First-principles data

Compound, Symmetry, System, measured, Functional, Remark, Result
BeNaAgSiSe4, #82, -, -, LDA, -, volume per atom 21.8 A^3/atom
"junction between Na0.5K0.5TaO3 and LaGaO3, (001) orientation, at the in-plane lattice constant of Na0.5K0.5TaO3", -, -, -, a dielectric-dependent hybrid + SOC, this method failed a lab check: barrier for electrons, electron barrier from Na0.5K0.5TaO3 into LaGaO3 1.838 eV
RbGaAl2Cl8, #148, -, -, r²SCAN + SOC, -, magnitude of the valence-band spin splitting 0.00 meV; spin-splitting parameter α of the valence band 0.00 eV Å; conduction-electron spin splitting 0.00 meV; k-linear conduction-band spin-splitting coefficient 0.00 eV Å
A15 Nb3Au, -, -, "band gap 0 eV (A15, a metal, no gap)", HSE06, -, computed band gap 0.00 eV
α-europium(II) metaborate, -, -, volume 12.34 Å³/atom (diffraction), r2SCAN, -, volume per atom 12.2 A^3/atom
caesium tetraphenylborate, #121, -, -, r²SCAN+rVV10, -, average phonon frequency of the Cs atoms 70 cm⁻¹; average phonon frequency of the B atoms 824 cm⁻¹; average phonon frequency of the C atoms 830 cm⁻¹; average phonon frequency of the H atoms 1649 cm⁻¹
clinoenstatite-type magnesium metagermanate, -, "fluorine dopant on an oxygen site, site (0.12, 0.26, 0.12), multiplicity 8, Wyckoff letter f", -, HSE06, further charges may be stable, (−1/+1) charge transition level above the VBM 3.81 eV; (−1/+1) charge transition level below the CBM 0.78 eV
tungsten dioxydifluoride, #26, conduction electrons, -, HSE06 + SOC, -, maximum PF/τ at 300 K 9.8 ×10¹⁰ W/(m K² s); maximum PF/τ at 600 K 19 ×10¹⁰ W/(m K² s); maximum PF/τ at 900 K 28 ×10¹⁰ W/(m K² s)
GeSiS3, #14, "arsenic dopant on a germanium site, optimal growth conditions for forming the defect", -, r²SCAN+rVV10 with HSE06 band edges, -, formation energy in the +1 charge state with the Fermi level at the valence band maximum -0.20 eV; formation energy in the 0 charge state with the Fermi level at the valence band maximum 1.37 eV; formation energy in the -1 charge state with the Fermi level at the valence band maximum 3.00 eV
Ni2TiSn, #225, -, volume 14.11 Å³/atom (diffraction), r²SCAN+rVV10, -, volume per atom 13.8 A^3/atom
Mg6AlO8, Fm-3m, -, -, r2SCAN, -, interband imaginary permittivity ε″ at 3 eV 0.11; interband imaginary permittivity ε″ at 5 eV 0.00
elemental fluorine, #176, under 1 GPa, -, r²SCAN+D3(BJ), -, computed band gap 4.08 eV
Zn2PaNpO8, #12, -, -, r2SCAN, -, distance to the convex hull 62 meV/atom; atomisation energy per atom 5.63 eV per atom; crystallographic density D_x 7.80 g cm⁻³; formation energy with SOC -2.632 eV per atom
TaRu7, #187, -, -, r2SCAN, -, elastic constant C11 510 GPa; elastic constant C12 215 GPa; elastic constant C13 195 GPa; elastic constant C33 591 GPa; elastic constant C44 166 GPa
Zr2TiNbN, #123, -, -, r2SCAN, -, interband imaginary permittivity ε″ at 0.5 eV 86; interband imaginary permittivity ε″ at 0.75 eV 51; interband imaginary permittivity ε″ at 1 eV 34; interband imaginary permittivity ε″ at 1.25 eV 28; interband imaginary permittivity ε″ at 1.5 eV 27; interband imaginary permittivity ε″ at 2 eV 21
Sc2TaC2N, #164, -, -, r2SCAN, -, volume per atom 11.6 A^3/atom
ordered Na1.5Li0.5Se, #115, -, -, r2SCAN, -, zz component of the Li electric-field-gradient tensor in its principal axis system 0.02 ×10²¹ V/m²; EFG asymmetry (Li) 0.00; Li quadrupolar coupling constant C_Q (absolute value) 0.019 MHz; highest Li NQR frequency 0.010 MHz; zz component of the Se electric-field-gradient tensor in its principal axis system -3.34 ×10²¹ V/m²; EFG asymmetry (Se) 0.99
La5RuPb3, #193, -, -, r2SCAN, -, crystallographic density D_x 8.03 g cm⁻³
GaAl7N8, Cm, "N vacancy, site 4b at 0.15 0.25 0.17", -, DD-RSH-CAM, -, 300 K emission peak width (FWHM) for capture of a VBM hole by the 0 charge state 0.63 eV
Ba3Ca2Si2N6, #15, -, -, HSE06, -, net magnetization 0.00 μB/atom
SrIrIn6, P4/mmm, -, -, r2SCAN, -, ω_p 4.93 eV; root-mean-square Fermi velocity 8.60 ×10⁵ m/s; figure of merit ρ_0λ 18.0 ×10⁻¹⁶ Ω m²; lowest plasma frequency ω_p 4.41 eV; highest plasma frequency ω_p in any direction 5.17 eV; ρλ product along the best axis 15.9 ×10⁻¹⁶ Ω m²
Cu2(SeH)Se, #12, -, -, r²SCAN+rVV10, -, electronic DOS at the Fermi energy 0.46 per eV per atom
ordered Mg0.5Hg0.5S, #122, -, -, PET-OMat-S (machine-learned potential), -, polycrystalline shear modulus in the Voigt-Reuss-Hill approximation 17.90 GPa; Hill-averaged Young's modulus 48.22 GPa; second-order elastic constant C11 65.09 GPa; second-order elastic constant C12 45.61 GPa; second-order elastic constant C13 45.75 GPa; second-order elastic constant C33 68.13 GPa
SrMg2N2, Pnma, (001) surface, -, r2SCAN, "on (001), next to Mg, N and Sr", r2SCAN energy of H2 fragments coadsorbed on neighboring sites -2.16 eV
ScNiSb2, P4/nmm, -, -, r2SCAN, -, reflectivity for light of wavelength 450 nm 53 %; reflectivity for light of wavelength 550 nm 58 %; reflectivity for light of wavelength 633 nm 58 %; reflectivity for light of wavelength 650 nm 58 %
calcium scandium oxide, #227, "scandium monovacancy, optimal growth conditions for forming the defect", -, r²SCAN with HSE06 band edges, -, formation energy (E_F = E_g/2) 2.05 eV
Sr3PdSi2, #14, -, -, r2SCAN, -, distance to the convex hull 78 meV/atom; atomisation energy per atom 3.69 eV per atom; crystallographic density D_x 4.09 g cm⁻³
In3CrF6, #148, (11-20)-oriented surface, -, r²SCAN+U, -, surface energy σ 0.22 J/m^2
diamond cubic Si, Fd-3m, Al on Si's site next to Al on Si's site, -, HSE06, shallow levels aren't counted, highest thermodynamically stable charge state 0 e; most negative stable charge state -2 e
HfSiCSn, #156, -, -, PBEsol, -, lowest zone-center optical phonon frequency (negative if imaginary) 33.75 cm⁻¹
YbPtIn, #189, -, -, r2SCAN, -, partial DOS of Yb 5d states at E_F per eV and Yb atom 0.47; partial DOS of Yb 4f states at E_F per eV and Yb atom 1.14; partial DOS of Pt 5d states at E_F per eV and Pt atom 0.24; partial DOS of In 5s states at E_F per eV and In atom 0.045; partial DOS of In 5p states at E_F per eV and In atom 0.59
V11Fe6B2, #65, -, -, r2SCAN, the magnetic order is undecided, maximum magnetic moment on an individual atom 2.58 Bohr magnetons; volume magnetization μ_0M 0.00 T; magnitude of the spin polarization at the Fermi level 0.00 %